DFT results

Crystal	Symmetry	Case	Functional	Remark	Result	measured
Ta	Pm-3n	-	r2SCAN+rVV10	-	density 16.38 g/cm3; cohesive energy per atom 8.32 eV/atom; density of states at the Fermi level 0.489 per eV per atom	Ta (Im-3m): density 16.4 g/cm³ (298 K), cohesive energy 8.11 eV per atom (with the zero-point energy taken out)
FeMoNi$_2$	No. 139	-	r2SCAN meta-GGA	-	Mo–Fe nearest-neighbor distance 2.56 angstrom; nearest-neighbour Ni–Ni distance 2.56 angstrom	-
TbOsGa3	Pm-3m	-	r2SCAN meta-GGA	-	free-carrier plasma frequency 3.6 eV; square root of the mean-square Fermi velocity 0.45 ×10⁶ m/s; ω$_{log}$ 13 meV; Allen–Dynes root-mean-square phonon frequency ω$_2$ 15 meV; λ⟨(ħω)²⟩ 120 meV²; phonon energy at which the cumulative electron-phonon coupling λ(ω) reaches half its total 14 meV	-
AlMg$_{14}$Zn	No. 123	-	r2SCAN meta-GGA	-	optical reflectivity R at 450 nm 90 %; optical reflectivity R at 550 nm 91 %; optical reflectivity R at 633 nm 90 %; optical reflectivity R at 650 nm 90 %	-
La2MgMnO6	R-3	-	r2SCAN+U	-	total magnetic moment per atom 0.00 μ_B/atom	-
Pb2LaSbO6	R-3	-	r2SCAN shifted to the HSE06 gap	-	long-wavelength refractive index 2.21; electronic dielectric constant 4.89; index of refraction n for 589 nm light 2.29; static electronic birefringence 0.014; 589 nm birefringence 0.017; Abbe coefficient 22	-
AlBiO$_4$	No. 65	-	r2SCAN meta-GGA	-	C$_{44}$ 131 GPa; C$_{55}$ 76.0 GPa; C$_{66}$ 48.9 GPa	-
C$_2$H$_2$BClF$_3$N	No. 2	under 1.5 GPa	r2SCAN+D3(BJ)	doubtful: two programs disagree under rVV10	directional harmonic mean hole mass ⟨1/m$_h$*⟩⁻¹ 4.251 m_e	-
CuGdSeSrTe$_2$	No. 63	-	r2SCAN+rVV10 shifted to the HSE06 gap	-	a-axis refractive index at 589 nm 3.09; refractive index along the b axis at 589 nm 3.31; refractive index n$_c$ at 589 nm 3.25	-
Al$_6$As$_5$BP$_2$	No. 44	-	r2SCAN meta-GGA	-	calculated bandgap energy 0.97 eV	-
orthorhombic Ta$_3$S$_2$(010)/hexagonal NbSi$_2$(10$\bar{1}$0) stack	-	-	r2SCAN+rVV10	-	work of separation W$_{sep}$ 1.33 J/m²; closest atomic contact across the interface 2.30 angstrom; ΔΦ (film relative to the substrate) 1.34 eV	-
Na2ZnSnSe2S2	C2	-	N12-SX	-	calculated bandgap energy 2.20 eV	-